Calculated properties

We ran r2SCAN on hexagonal ZrCu3Al2 (P6/mmm) and found that its energy above hull is 90 meV/atom, its cohesive energy is 4.40 eV/atom, its states at Fermi level is 0.47 per eV per atom, its unenhanced Sommerfeld coefficient is 6.60 mJ/(mol K²) and its density is 6.34 g/cm³.

When Cu57Ta37Zr6 amorphous alloy is calculated with r2SCAN (remark: a learned potential made the glass; the alloy has partly unmixed), the states at Fermi level is 0.63 per eV per atom and the bare Sommerfeld coefficient is 1.8 ×10⁻⁴ k_B/K per atom.

When orthorhombic GaAl2P2N (Imm2) is calculated with PBEsol, the lowest optical phonon at the zone centre (negative if imaginary) is 105.1 cm⁻¹, the mean linear thermal expansion coefficient at 300 K is 3.887 10⁻⁶/K, the mean Grüneisen parameter at 300 K is 0.622, the heat capacity at constant pressure at 300 K is 121.02 J/(mol K) and the entropy at 298.15 K is 125.34 J/(mol K).

We ran r2SCAN+rVV10 on monoclinic TlPbGeTe3 (P21/m) and found that its energy above hull is 79 meV/atom, its cohesive energy is 3.06 eV/atom, its states at Fermi level is 0.15 per eV per atom, its unenhanced Sommerfeld coefficient is 2.16 mJ/(mol K²), its density is 7.15 g/cm³ and its formation energy with spin-orbit coupling is -0.171 eV/atom.

We ran r2SCAN on Ba2SrCaAg (P4/mmm) and found that its energy above hull is 78 meV/atom, its cohesive energy is 2.23 eV/atom, its states at Fermi level is 0.78 per eV per atom, its unenhanced Sommerfeld coefficient is 9.20 mJ/(mol K²) and its density is 3.27 g/cm³.

We ran r2SCAN on monoclinic Nb5Se2S2 (C2/m) and found that its energy above hull is 17 meV/atom, its cohesive energy is 5.71 eV/atom, its states at Fermi level is 0.52 per eV per atom, its unenhanced Sommerfeld coefficient is 10.98 mJ/(mol K²) and its density is 7.02 g/cm³.

We ran r2SCAN on cubic Hf3ZrCN3 (Pm-3m) and found that its lowest optical phonon at the zone centre (negative if imaginary) is 152.3 cm⁻¹, its mean linear thermal expansion coefficient at 300 K is 6.034 10⁻⁶/K, its mean Grüneisen parameter at 300 K is 1.819, its heat capacity at constant pressure at 300 K is 158.56 J/(mol K) and its entropy at 298.15 K is 164.80 J/(mol K).

We ran r2SCAN on hexagonal Hf4SiC2Sb (P-6m2) and found that its energy above hull is 92 meV/atom, its cohesive energy is 6.81 eV/atom, its states at Fermi level is 0.43 per eV per atom, its unenhanced Sommerfeld coefficient is 8.08 mJ/(mol K²), its density is 11.27 g/cm³ and its formation energy with spin-orbit coupling is -0.823 eV/atom.

When cubic Zr2TiAl (Fm-3m) is calculated with r2SCAN, the isochoric heat capacity (50 K) is 26.4 J/(mol K), the isochoric heat capacity (100 K) is 61.6 J/(mol K), the isochoric heat capacity (200 K) is 86.8 J/(mol K), the isochoric heat capacity (298 K) is 93.6 J/(mol K), the isochoric heat capacity (600 K) is 98.0 J/(mol K) and the isochoric heat capacity (1000 K) is 99.2 J/(mol K).

We ran PBEsol on tetragonal BaMoO4 and found that its lowest optical phonon at the zone centre (negative if imaginary) is 74.25 cm⁻¹, its mean linear thermal expansion coefficient at 300 K is 12.29 10⁻⁶/K, its mean Grüneisen parameter at 300 K is 1.179, its heat capacity at constant pressure at 300 K is 118.20 J/(mol K) and its entropy at 298.15 K is 151.20 J/(mol K). In experiments on it, the linear thermal expansion coefficient is 8.53 10⁻⁶/K (powder, 298 to 1273 K, high-temperature X-ray diffraction), the heat capacity is 114.7 J/(mol K) (298 K) and the standard entropy is 138.07 J/(mol K).

We ran r2SCAN on AgZn14Ga (Amm2) and found that its energy above hull is 33 meV/atom, its cohesive energy is 1.62 eV/atom, its states at Fermi level is 0.21 per eV per atom, its unenhanced Sommerfeld coefficient is 8.0 mJ/(mol K²) and its density is 7.59 g/cm³.

When LaRh2Al9 (P6/mmm) is calculated with r2SCAN, the energy above hull is 63 meV/atom, the cohesive energy is 4.51 eV/atom, the states at Fermi level is 0.27 per eV per atom, the unenhanced Sommerfeld coefficient is 7.7 mJ/(mol K²) and the density is 4.42 g/cm³.

We ran r2SCAN+rVV10, harmonic, at constant volume on monoclinic Gd2CoIrB4 (P21/m) and found that its harmonic heat capacity at 298 K by r2SCAN is 150.4 J/(mol K).

We ran PBEsol+DMFT on tetragonal BaFe2PAs (I4mm) (-0.75% uniaxial strain along [100]) and found that its electronic heat capacity coefficient γ is 9.660 mJ/(mol K²).

When a-As26Sb31Te11Se32 is calculated with r2SCAN+rVV10 (remark: a learned potential made the glass), the vibrational entropy at 300 K is 5.36 k_B per atom and the zero-point energy is 22.3 meV/atom.

We ran PBEsol+DMFT on La3Ni2C6 (I4/mmm) and found that its electronic heat capacity coefficient γ is 21.21 mJ/(mol K²).

When amorphous 77Ta2O5·23Al2O3 is calculated with r2SCAN+rVV10 (remark: a learned potential made the glass), the vibrational entropy at 300 K is 2.33 k_B per atom and the zero-point energy is 75.4 meV/atom.

We ran r2SCAN on hexagonal NbReSi (P-62m) and found that its energy above hull is 9 meV/atom, its cohesive energy is 6.78 eV/atom, its states at Fermi level is 0.70 per eV per atom, its unenhanced Sommerfeld coefficient is 4.95 mJ/(mol K²), its density is 11.45 g/cm³ and its formation energy with spin-orbit coupling is -0.541 eV/atom.

We ran PBEsol+DMFT on NiAg3InBi (P3m1) and found that its electronic heat capacity coefficient γ is 7.278 mJ/(mol K²).

We ran PBEsol+DMFT on tetragonal ZrTi2AgN (P4/mmm) (-1% uniaxial strain along [110]) and found that its electronic heat capacity coefficient γ is 15.965 mJ/(mol K²).

We ran r2SCAN on tetragonal Ti3VNi12 (P4/mmm) and found that its energy above hull is 34 meV/atom, its cohesive energy is 5.03 eV/atom, its states at Fermi level is 0.27 per eV per atom, its unenhanced Sommerfeld coefficient is 10.2 mJ/(mol K²) and its density is 8.25 g/cm³.

When rhombohedral Y8Ge3AsTe4 (R-3m) is calculated with r2SCAN+rVV10, the energy above hull is 0.0 meV/atom, the cohesive energy is 5.29 eV/atom, the states at Fermi level is 0.17 per eV per atom, the unenhanced Sommerfeld coefficient is 6.2 mJ/(mol K²), the density is 5.77 g/cm³ and the formation energy with spin-orbit coupling is -1.531 eV/atom.

We ran r2SCAN on tetragonal Ba2InGa4Al3 (P-4m2) and found that its energy above hull is 23 meV/atom, its cohesive energy is 3.29 eV/atom, its states at Fermi level is 0.22 per eV per atom, its unenhanced Sommerfeld coefficient is 5.1 mJ/(mol K²) and its density is 5.29 g/cm³.

We ran r2SCAN on Sr2Au2AsP (P-6m2) and found that its energy above hull is 7 meV/atom, its cohesive energy is 3.83 eV/atom, its states at Fermi level is 0.03 per eV per atom, its unenhanced Sommerfeld coefficient is 0.48 mJ/(mol K²), its density is 7.79 g/cm³ and its formation energy with spin-orbit coupling is -1.057 eV/atom.

We ran r2SCAN on hexagonal CaAl5 (P6/mmm) and found that its energy above hull is 41 meV/atom, its cohesive energy is 3.48 eV/atom, its states at Fermi level is 0.36 per eV per atom, its unenhanced Sommerfeld coefficient is 5.16 mJ/(mol K²) and its density is 2.46 g/cm³.

We ran r2SCAN on tetragonal ZrCo4Al8 (I4/mmm) and found that its energy above hull is 48 meV/atom, its cohesive energy is 4.57 eV/atom, its states at Fermi level is 0.49 per eV per atom, its unenhanced Sommerfeld coefficient is 15.1 mJ/(mol K²) and its density is 5.12 g/cm³.

We ran PBEsol+DMFT on orthorhombic CrRu3Al2 (Cmmm) and found that its electronic heat capacity coefficient γ is 14.280 mJ/(mol K²).

When cubic CaZrIr4 (F-43m) is calculated with r2SCAN, the energy above hull is 66 meV/atom, the cohesive energy is 6.68 eV/atom, the states at Fermi level is 0.43 per eV per atom, the unenhanced Sommerfeld coefficient is 6.12 mJ/(mol K²), the density is 14.51 g/cm³ and the formation energy with spin-orbit coupling is -0.646 eV/atom.

We ran r2SCAN on orthorhombic Ca6PS4 (Cmcm) and found that its energy above hull is 53 meV/atom, its cohesive energy is 4.56 eV/atom, its states at Fermi level is 0.04 per eV per atom, its unenhanced Sommerfeld coefficient is 1.1 mJ/(mol K²) and its density is 2.47 g/cm³.

When Ni3VS4 (P-43m) is calculated with r2SCAN, the energy above hull is 5 meV/atom, the cohesive energy is 4.51 eV/atom, the states at Fermi level is 0.30 per eV per atom, the unenhanced Sommerfeld coefficient is 5.68 mJ/(mol K²) and the density is 4.10 g/cm³.

When SmIr2B2 (Fddd) is calculated with r2SCAN (remark: 4f levels left out), the energy above hull is 0.0 meV/atom, the states at Fermi level is 0.40 per eV per atom, the unenhanced Sommerfeld coefficient is 4.75 mJ/(mol K²), the density is 12.48 g/cm³ and the formation energy with spin-orbit coupling is -0.835 eV/atom.

We ran r2SCAN on Er4Rh7Sb6 (Im-3m) and found that its vibrational entropy (50 K) is 83 J/(mol K), its vibrational entropy (100 K) is 253 J/(mol K), its vibrational entropy (200 K) is 502 J/(mol K), its vibrational entropy (298 K) is 661 J/(mol K), its vibrational entropy (600 K) is 952 J/(mol K) and its vibrational entropy (1000 K) is 1168 J/(mol K).